| crystal | symmetry | case | functional | remark | result | measured |
|---|---|---|---|---|---|---|
| Cs$_3$PrPm$_2$S$_6$ | C2/m, no. 12 | - | r²SCAN+rVV10 | 4f levels left out | E$_{hull}$ 3 meV atom⁻¹; D$_{calc}$ 4.60 g/cc | - |
| ZnSnF$_4$ | P$\bar{1}$, no. 2 | - | r2SCAN | - | electron polaron coupling constant α 4.47; stabilisation energy of the electron polaron 185 meV; polaron-renormalized electron effective mass 2.3 m0; valence-band Fröhlich constant 7.45; averaged LO-phonon energy E$_{LO}$ 39 meV | - |
| ZnTe(110) covered by ZrGa$_2$ | - | - | r²SCAN with HSE06 band edges | this method failed its lab check | n-type barrier height 1.00 eV; p-type barrier height 0.96 eV | - |
| Mg2Ag8Zn | Imm2 | - | r2SCAN | - | principal EFG component V$_{zz}$ at the Mg site -1.28 ×10²¹ V/m²; EFG asymmetry parameter η at the Mg site 0.79; Mg quadrupolar coupling magnitude 6.14 MHz; highest-frequency Mg NQR line 1.68 MHz; principal EFG component V$_{zz}$ at the Zn site -1.89 ×10²¹ V/m²; EFG asymmetry parameter η at the Zn site 0.82 | - |
| C$_5$H$_4$BrClCuN | P2$_1$/c, no. 14 | - | r²SCAN+rVV10 | - | E$_{hull}$ 286 meV atom⁻¹; atomisation energy per atom 4.68 eV/atom; D$_{calc}$ 2.57 g/cc | - |
| Ca$_4$HfSi$_4$O$_{14}$·5H$_2$O | P1, no. 1 | - | r²SCANh | - | calculated smallest direct band-gap energy E$_g$,dir 5.93 eV; D$_{calc}$ 3.32 g/cc; energy relative to competing phases 39 meV atom⁻¹ | - |
| antifluorite Li$_2$O | - | - | BLYP | - | lowest zone-center optical phonon frequency (negative if imaginary) 413.1 cm-1; one-third of the trace of the high-frequency dielectric tensor 2.766; polarization-averaged long-wavelength refractive index 1.663; birefringence (n$_e$ − n$_o$) 0.000 | electronic permittivity = 2.68 (infrared reflectivity), refractive index = 1.644 (at 589.3 nm, 293 K) |
| SrAg$_3$Sn | Cm, no. 8 | - | r2SCAN | - | electronic DOS at the Fermi energy 0.36 per eV per atom | - |
| Li$_2$CuAsS$_4$ | I$\bar{4}$, no. 82 | - | r2SCAN | - | bulk elastic modulus 45 GPa | - |
| Sr$_2$GeO$_4$ | P2$_1$/c, no. 14 | neutral O vacancy, 4e (0.28, 0.52, 0.06), O-rich environment | r2SCAN | - | formation energy 3.92 eV | - |
| ZrSi$_3$CGe$_3$ | R3m, no. 160 | - | r2SCAN | - | ΔH$_f$ -0.02 eV/atom | - |
| orthorhombic BaAg$_2$(011) on an orthorhombic K$_2$PtS$_2$(011) substrate | - | - | r²SCAN+rVV10 | this method failed a lab check: work of separation | work of separation (WoS) 0.75 J/m2 | - |